DFT results

| compound | symmetry | system | method | remark | Sommerfeld parameter γ [mJ/(mol K²)] | experiment |
|---|---|---|---|---|---|---|
| orthorhombic N3Sc2Ti | #71 | - | PBEsol+DMFT | - | 3.528 | - |
| Sc2TiAs3 | I4/mmm | - | PBEsol+DMFT | - | 7.152 | - |
| tetragonal Ga10La2Ni | #139 | - | PBEsol+DMFT | doubtful: the k-mesh, or the interpolation on it, may be too coarse | 12.00 | - |
| hexagonal niobium monoselenide (NbSe) | #187 | - | PBEsol+DMFT | - | 4.268 | - |
| tetragonal Al2Mn | #123 | - | PBEsol+DMFT | - | 21.861 | - |
| rhombohedral Ni2Pd2Zn3 | #166 | - | PBEsol+DMFT | - | 11.620 | - |
| Nb4Mo3Ru | Pmmm | - | PBEsol+DMFT | - | 12.872 | - |
| NiZr | I4/mmm | - | PBEsol+DMFT | - | 6.078 | NiZr (CrB type, Cmcm): Sommerfeld coefficient 4 mJ/(mol K²) |
| cubic InPdPtSc | #216 | biaxially strained by -1.2% in the (111) plane | PBEsol+DMFT | - | 4.408 | - |
| monoclinic AuNi4 | #12 | - | PBEsol+DMFT | - | 117.80 | - |
| tetragonal Al4GeNi | #123 | - | PBEsol+DMFT | - | 4.392 | - |
| orthorhombic Co2Pt | #63 | - | PBEsol+DMFT | - | 61.35 | - |
| D022 Pt3V | - | biaxially strained by +2% in the (100) plane | PBEsol+DMFT | - | 17.648 | - |
| BaNiO3-type barium titanium selenide (BaTiSe3) | - | - | PBEsol+DMFT | - | 2.715 | - |
| cubic GePtRh | #216 | - | PBEsol+DMFT | - | 2.637 | - |
| tetragonal Co3Ta | #139 | (100) surface plane, 5.4-Å-thick slab | PBEsol+DMFT | - | 45.48 | - |
| cubic Co2InSc | #225 | - | PBEsol+DMFT | - | 2.992 | - |
| orthorhombic Co3HgZn2Zr3 | #38 | - | PBEsol+DMFT | - | 22.167 | - |
| CoPt3 | P4/nmm | - | PBEsol+DMFT | - | 59.04 | - |
| orthorhombic GePdSm | #63 | - | PBEsol+DMFT | - | 7.962 | - |
| TiAl2 | P21/m | on the lattice of NiAl2 | PBEsol+DMFT | - | 6.291 | - |
| D022 Pd3V | #139 | biaxially strained by +1% in the (001) plane | PBEsol+DMFT | - | 16.668 | - |
| tetragonal MoN3Ti2 | #123 | - | PBEsol+DMFT | - | 10.398 | - |
| cubic AuInNi | #216 | - | PBEsol+DMFT | - | 4.761 | - |
| rhombohedral Co3Ga2In2 | #166 | - | PBEsol+DMFT | - | 24.297 | - |
| hexagonal Al3Ni2Sr | #191 | - | PBEsol+DMFT | - | 12.606 | - |
| orthorhombic ruthenium diboride (RuB2) | #59 | (100)-plane biaxial strain: +1%, cell clamped out of plane | PBEsol+DMFT | - | 1.461 | RuB2 (Pmmn): Sommerfeld coefficient 1.65 mJ/(mol K²) (from 0.085 to 3 K, from the heat capacity, on a polycrystal) |
| corundum-type V2O3 | R-3c | - | PBEsol+DMFT | - | 80.00 | - |
| NbCo | Pnma | - | PBEsol+DMFT | - | 3.662 | - |
| tetragonal Se2Ti3 | #139 | - | PBEsol+DMFT | - | 5.745 | - |
| Sc5Co4Sn | P4/mmm | (110) surface, 4.3 Å film | PBEsol+DMFT | - | 35.69 | - |
| rhombohedral nickel (Ni) | #166 | (0001) surface plane, 12.0-Å-thick slab | PBEsol+DMFT | - | 27.54 | - |